crystal, symmetry, functional, volume [Å³ per atom], experimental value
hexagonal YRh5, P6/mmm, r2SCAN, 17, volume = 16.38 Å³/atom (diffraction)